Simulation summary

PET-OMAD-S (machine-learned potential) predicts that AlO₆Sr₂Ti (Fm3̄m, No. 225) has a lowest ω_opt(Γ) (< 0 if imaginary) of 104.9 1/cm, a mean linear expansion coefficient α at 300 K of 10.20 ×10⁻⁶ K⁻¹, an overall Grueneisen parameter (T = 300 K) of 1.722, a C_P(T = 300 K) of 204.3 J/(mol K) and an entropy at 298.15 K of 207.7 J/(mol K).

r2SCAN meta-GGA predicts that chalcopyrite AgInTe₂ has a lowest ω_opt(Γ) (< 0 if imaginary) of 29.35 1/cm, a mean linear expansion coefficient α at 300 K of 7.234 ×10⁻⁶ K⁻¹, an overall Grueneisen parameter (T = 300 K) of 0.762, a C_P(T = 300 K) of 97.88 J/(mol K) and an entropy at 298.15 K of 191.64 J/(mol K). In experiments on it, the linear thermal expansion coefficient is 4.3 10⁻⁶/K (chalcopyrite, polycrystal).

PET-OMAD-S (machine-learned potential) predicts that AgCaSb (P6₃mc, No. 186) has a lowest ω_opt(Γ) (< 0 if imaginary) of 71.10 1/cm, a mean linear expansion coefficient α at 300 K of 19.63 ×10⁻⁶ K⁻¹, a linear thermal expansion coefficient perpendicular to the c axis at 300 K of 11.68 ×10⁻⁶ K⁻¹, a linear thermal expansion coefficient parallel to the c axis at 300 K of 35.51 ×10⁻⁶ K⁻¹, an overall Grueneisen parameter (T = 300 K) of 1.926 and a C_P(T = 300 K) of 74.91 J/(mol K).

PET-OMAD-S (machine-learned potential) predicts that trigonal BaSi2 (P-3m1) (at 2 GPa) has a lowest ω_opt(Γ) (< 0 if imaginary) of 148.3 1/cm, a mean linear expansion coefficient α at 300 K of 10.88 ×10⁻⁶ K⁻¹, a linear thermal expansion coefficient perpendicular to the c axis at 300 K of 11.39 ×10⁻⁶ K⁻¹, a linear thermal expansion coefficient parallel to the c axis at 300 K of 9.857 ×10⁻⁶ K⁻¹, an overall Grueneisen parameter (T = 300 K) of 1.234 and a C_P(T = 300 K) of 68.55 J/(mol K). Experimentally, BaSi2 (Pnma) at ambient pressure has a linear thermal expansion coefficient of 8.2 10⁻⁶/K (293 to 923 K).

PET-OMAD-S (machine-learned potential) gives CuInSe2 (R3m) a lowest ω_opt(Γ) (< 0 if imaginary) of 31.87 1/cm, a mean linear expansion coefficient α at 300 K of 8.144 ×10⁻⁶ K⁻¹, an overall Grueneisen parameter (T = 300 K) of 0.819, a C_P(T = 300 K) of 96.40 J/(mol K) and an entropy at 298.15 K of 162.72 J/(mol K). Experimentally, CuInSe2 (I-42d) has a linear thermal expansion coefficient of 6.6 10⁻⁶/K and a standard entropy of 158.2 J/(mol K) (298.15 K, adiabatic calorimetry).

PET-OMAD-S (machine-learned potential) predicts that As₂Ga₂InN (Cm, No. 8) has a lowest ω_opt(Γ) (< 0 if imaginary) of 61.36 1/cm, a mean linear expansion coefficient α at 300 K of 7.523 ×10⁻⁶ K⁻¹, an overall Grueneisen parameter (T = 300 K) of 0.946, a C_P(T = 300 K) of 135.06 J/(mol K) and an entropy at 298.15 K of 185.28 J/(mol K).

PET-OMAD-S (machine-learned potential) predicts that MgSe (Pmmn, No. 59) has a lowest ω_opt(Γ) (< 0 if imaginary) of 35.09 1/cm, a mean linear expansion coefficient α at 300 K of 0.439 ×10⁻⁶ K⁻¹, an overall Grueneisen parameter (T = 300 K) of 0.029, a C_P(T = 300 K) of 46.14 J/(mol K) and an entropy at 298.15 K of 69.72 J/(mol K). When MgSe (phase not stated) is measured, the standard entropy is 62.8 J/(mol K) (298 K). When MgSe (rock salt, Fm-3m) is measured, the heat capacity is 47.98 J/(mol K) (298 K).

r2SCAN meta-GGA gives Sc₃Zr (P4/mmm, No. 123) a lowest ω_opt(Γ) (< 0 if imaginary) of 99.30 1/cm, a mean linear expansion coefficient α at 300 K of 7.691 ×10⁻⁶ K⁻¹, an overall Grueneisen parameter (T = 300 K) of 0.825, a C_P(T = 300 K) of 100.40 J/(mol K) and an entropy at 298.15 K of 147.08 J/(mol K).

DFT (PBEsol) gives marcasite FeS₂ (Pnnm, No. 58) (pressure: 4 GPa) a lowest ω_opt(Γ) (< 0 if imaginary) of 212.8 1/cm, a mean linear expansion coefficient α at 300 K of 6.316 ×10⁻⁶ K⁻¹, an overall Grueneisen parameter (T = 300 K) of 1.409, a C_P(T = 300 K) of 59.97 J/(mol K) and an entropy at 298.15 K of 48.72 J/(mol K). Experiment gives FeS2 (Pa-3) at ambient pressure a linear thermal expansion coefficient of 9.25 10⁻⁶/K (283 to 338 K, precision X-ray powder diffraction) and a Grüneisen parameter of 1.47 (derived from expansion, compressibility and heat capacity). Experiment gives FeS2 (marcasite, Pnnm) at ambient pressure a heat capacity of 62 J/(mol K) and a standard entropy of 53.87 J/(mol K) (298 K).

r2SCAN meta-GGA gives RuTe₂ (Pa3̄, No. 205) (pressure: 2 GPa) a lowest ω_opt(Γ) (< 0 if imaginary) of 106.1 1/cm, a mean linear expansion coefficient α at 300 K of 6.898 ×10⁻⁶ K⁻¹, an overall Grueneisen parameter (T = 300 K) of 1.513, a C_P(T = 300 K) of 71.34 J/(mol K) and an entropy at 298.15 K of 96.03 J/(mol K). In experiments on RuTe2 (Pa-3) at ambient pressure, the heat capacity is 72.42 J/(mol K) (powder, 298.15 K, adiabatic calorimetry) and the standard entropy is 94.95 J/(mol K) (powder, 298.15 K, adiabatic calorimetry).

r2SCAN meta-GGA predicts that ordered Ga₀.₂Al₀.₈As₀.₄Sb₀.₆ (I4̄m2, No. 119) has a lowest ω_opt(Γ) (< 0 if imaginary) of 56.65 1/cm, a mean linear expansion coefficient α at 300 K of 4.429 ×10⁻⁶ K⁻¹, an overall Grueneisen parameter (T = 300 K) of 0.582, a C_P(T = 300 K) of 45.44 J/(mol K) and an entropy at 298.15 K of 64.06 J/(mol K).

r2SCAN meta-GGA gives ordered In₀.₂₅Ga₀.₂₅Al₀.₅Sb (P4̄m2, No. 115) a lowest ω_opt(Γ) (< 0 if imaginary) of 41.40 1/cm, a mean linear expansion coefficient α at 300 K of 5.251 ×10⁻⁶ K⁻¹, an overall Grueneisen parameter (T = 300 K) of 0.677, a C_P(T = 300 K) of 46.88 J/(mol K) and an entropy at 298.15 K of 72.88 J/(mol K).

r2SCAN meta-GGA gives BaSrAg2P2 (P-3m1) a lowest ω_opt(Γ) (< 0 if imaginary) of 75.28 1/cm, a mean linear expansion coefficient α at 300 K of 14.74 ×10⁻⁶ K⁻¹, a linear thermal expansion coefficient perpendicular to the c axis at 300 K of 13.94 ×10⁻⁶ K⁻¹, a linear thermal expansion coefficient parallel to the c axis at 300 K of 16.33 ×10⁻⁶ K⁻¹, an overall Grueneisen parameter (T = 300 K) of 1.568 and a C_P(T = 300 K) of 146.16 J/(mol K).

r2SCAN meta-GGA gives AuPd (P-6m2) a lowest ω_opt(Γ) (< 0 if imaginary) of 60.76 1/cm, a mean linear expansion coefficient α at 300 K of 13.48 ×10⁻⁶ K⁻¹, a linear thermal expansion coefficient perpendicular to the c axis at 300 K of 15.01 ×10⁻⁶ K⁻¹, a linear thermal expansion coefficient parallel to the c axis at 300 K of 10.43 ×10⁻⁶ K⁻¹, an overall Grueneisen parameter (T = 300 K) of 2.725 and a C_P(T = 300 K) of 51.02 J/(mol K).

PET-OMAD-S (machine-learned potential) predicts that CaMg₃ (P6₃/mmc, No. 194) has a lowest ω_opt(Γ) (< 0 if imaginary) of 73.25 1/cm, a mean linear expansion coefficient α at 300 K of 25.39 ×10⁻⁶ K⁻¹, a linear thermal expansion coefficient perpendicular to the c axis at 300 K of 41.06 ×10⁻⁶ K⁻¹, a linear thermal expansion coefficient parallel to the c axis at 300 K of -5.947 ×10⁻⁶ K⁻¹, an overall Grueneisen parameter (T = 300 K) of 1.474 and a C_P(T = 300 K) of 98.40 J/(mol K).

PET-OMAD-S (machine-learned potential) gives SrSc2HfO6 (P-3m1) a lowest ω_opt(Γ) (< 0 if imaginary) of 61.65 1/cm, a mean linear expansion coefficient α at 300 K of 7.004 ×10⁻⁶ K⁻¹, an overall Grueneisen parameter (T = 300 K) of 1.248, a C_P(T = 300 K) of 199.8 J/(mol K) and an entropy at 298.15 K of 214.8 J/(mol K).

r2SCAN meta-GGA predicts that ordered Ge₀.₄Si₀.₆ (Imma, No. 74) has a lowest ω_opt(Γ) (< 0 if imaginary) of 75.34 1/cm, a mean linear expansion coefficient α at 300 K of 3.494 ×10⁻⁶ K⁻¹, an overall Grueneisen parameter (T = 300 K) of 0.550, a C_P(T = 300 K) of 21.08 J/(mol K) and an entropy at 298.15 K of 24.07 J/(mol K).

PET-OMAD-S (machine-learned potential) gives CaHgO₂ (R3̄m, No. 166) a lowest ω_opt(Γ) (< 0 if imaginary) of 120.8 1/cm, a mean linear expansion coefficient α at 300 K of 8.658 ×10⁻⁶ K⁻¹, a linear thermal expansion coefficient perpendicular to the c axis at 300 K of 11.46 ×10⁻⁶ K⁻¹, a linear thermal expansion coefficient parallel to the c axis at 300 K of 3.060 ×10⁻⁶ K⁻¹, an overall Grueneisen parameter (T = 300 K) of 0.848 and a C_P(T = 300 K) of 84.08 J/(mol K).

PET-OMAD-S (machine-learned potential) predicts that NiSiZr (Pnma, No. 62) has a lowest ω_opt(Γ) (< 0 if imaginary) of 125.3 1/cm, a mean linear expansion coefficient α at 300 K of 8.544 ×10⁻⁶ K⁻¹, an overall Grueneisen parameter (T = 300 K) of 1.625, a C_P(T = 300 K) of 67.44 J/(mol K) and an entropy at 298.15 K of 76.74 J/(mol K).

DFT (PBEsol) gives GeIr₃ (I4/mcm, No. 140) a lowest ω_opt(Γ) (< 0 if imaginary) of 75.12 1/cm, a mean linear expansion coefficient α at 300 K of 7.092 ×10⁻⁶ K⁻¹, an overall Grueneisen parameter (T = 300 K) of 2.364, a C_P(T = 300 K) of 97.88 J/(mol K) and an entropy at 298.15 K of 140.68 J/(mol K).

r2SCAN meta-GGA predicts that AgAuMgZr (F4̄3m, No. 216) has a lowest ω_opt(Γ) (< 0 if imaginary) of 82.11 1/cm, a mean linear expansion coefficient α at 300 K of 12.04 ×10⁻⁶ K⁻¹, an overall Grueneisen parameter (T = 300 K) of 1.935, a C_P(T = 300 K) of 98.72 J/(mol K) and an entropy at 298.15 K of 162.96 J/(mol K).

DFT (PBEsol) gives Al₂As₂Ca (R3̄m, No. 166) a lowest ω_opt(Γ) (< 0 if imaginary) of 87.77 1/cm, a mean linear expansion coefficient α at 300 K of 9.276 ×10⁻⁶ K⁻¹, a linear thermal expansion coefficient perpendicular to the c axis at 300 K of 8.428 ×10⁻⁶ K⁻¹, a linear thermal expansion coefficient parallel to the c axis at 300 K of 10.97 ×10⁻⁶ K⁻¹, an overall Grueneisen parameter (T = 300 K) of 1.042 and a C_P(T = 300 K) of 115.10 J/(mol K).

DFT (PBEsol) predicts that CoSiTi (Pnma, No. 62) has a lowest ω_opt(Γ) (< 0 if imaginary) of 129.9 1/cm, a mean linear expansion coefficient α at 300 K of 7.450 ×10⁻⁶ K⁻¹, an overall Grueneisen parameter (T = 300 K) of 1.521, a C_P(T = 300 K) of 66.63 J/(mol K) and an entropy at 298.15 K of 68.37 J/(mol K).

PET-OMAD-S (machine-learned potential) gives AlLuO₃ (P2₁/m, No. 11) a lowest ω_opt(Γ) (< 0 if imaginary) of 66.36 1/cm, a mean linear expansion coefficient α at 300 K of 4.308 ×10⁻⁶ K⁻¹, an overall Grueneisen parameter (T = 300 K) of 0.612, a C_P(T = 300 K) of 94.70 J/(mol K) and an entropy at 298.15 K of 100.65 J/(mol K).

DFT (PBEsol) gives AlBGa₂Sb₄ (P4̄2m, No. 111) a lowest ω_opt(Γ) (< 0 if imaginary) of 51.35 1/cm, a mean linear expansion coefficient α at 300 K of 5.119 ×10⁻⁶ K⁻¹, an overall Grueneisen parameter (T = 300 K) of 0.646, a C_P(T = 300 K) of 181.36 J/(mol K) and an entropy at 298.15 K of 268.40 J/(mol K).

PET-OMAD-S (machine-learned potential) predicts that AlCY₃ (Pm3̄m, No. 221) has a lowest ω_opt(Γ) (< 0 if imaginary) of 101.6 1/cm, a mean linear expansion coefficient α at 300 K of 10.19 ×10⁻⁶ K⁻¹, an overall Grueneisen parameter (T = 300 K) of 1.436, a C_P(T = 300 K) of 114.75 J/(mol K) and an entropy at 298.15 K of 159.50 J/(mol K).

PET-OMAD-S (machine-learned potential) gives anti-Ruddlesden–Popper As₂Ca₄O (I4/mmm, No. 139) a lowest ω_opt(Γ) (< 0 if imaginary) of 103.5 1/cm, a mean linear expansion coefficient α at 300 K of 16.87 ×10⁻⁶ K⁻¹, a linear thermal expansion coefficient perpendicular to the c axis at 300 K of 9.191 ×10⁻⁶ K⁻¹, a linear thermal expansion coefficient parallel to the c axis at 300 K of 32.23 ×10⁻⁶ K⁻¹, an overall Grueneisen parameter (T = 300 K) of 1.725 and a C_P(T = 300 K) of 165.20 J/(mol K).

r2SCAN meta-GGA predicts that AgAl₆Cu (Fm3̄m, No. 225) has a lowest ω_opt(Γ) (< 0 if imaginary) of 79.82 1/cm, a mean linear expansion coefficient α at 300 K of 20.92 ×10⁻⁶ K⁻¹, an overall Grueneisen parameter (T = 300 K) of 2.522, a C_P(T = 300 K) of 195.04 J/(mol K) and an entropy at 298.15 K of 258.48 J/(mol K).

PET-OMAD-S (machine-learned potential) predicts that NiCuSn (I4/mmm) has a lowest ω_opt(Γ) (< 0 if imaginary) of 93.15 1/cm, a mean linear expansion coefficient α at 300 K of 14.00 ×10⁻⁶ K⁻¹, an overall Grueneisen parameter (T = 300 K) of 1.980, a C_P(T = 300 K) of 73.05 J/(mol K) and an entropy at 298.15 K of 106.02 J/(mol K).

PET-OMAD-S (machine-learned potential) predicts that AlRh₂Ta (P4/mmm, No. 123) has a lowest ω_opt(Γ) (< 0 if imaginary) of 126.2 1/cm, a mean linear expansion coefficient α at 300 K of 7.931 ×10⁻⁶ K⁻¹, an overall Grueneisen parameter (T = 300 K) of 1.900, a C_P(T = 300 K) of 93.52 J/(mol K) and an entropy at 298.15 K of 123.80 J/(mol K).

PET-OMAD-S (machine-learned potential) predicts that BiIrTi (F4̄3m, No. 216) has a lowest ω_opt(Γ) (< 0 if imaginary) of 160.5 1/cm, a mean linear expansion coefficient α at 300 K of 6.195 ×10⁻⁶ K⁻¹, an overall Grueneisen parameter (T = 300 K) of 1.288, a C_P(T = 300 K) of 71.64 J/(mol K) and an entropy at 298.15 K of 110.25 J/(mol K).

r2SCAN meta-GGA gives CaScSb (I4/mmm) a lowest ω_opt(Γ) (< 0 if imaginary) of 83.57 1/cm, a mean linear expansion coefficient α at 300 K of 11.99 ×10⁻⁶ K⁻¹, an overall Grueneisen parameter (T = 300 K) of 1.276, a C_P(T = 300 K) of 74.67 J/(mol K) and an entropy at 298.15 K of 110.64 J/(mol K).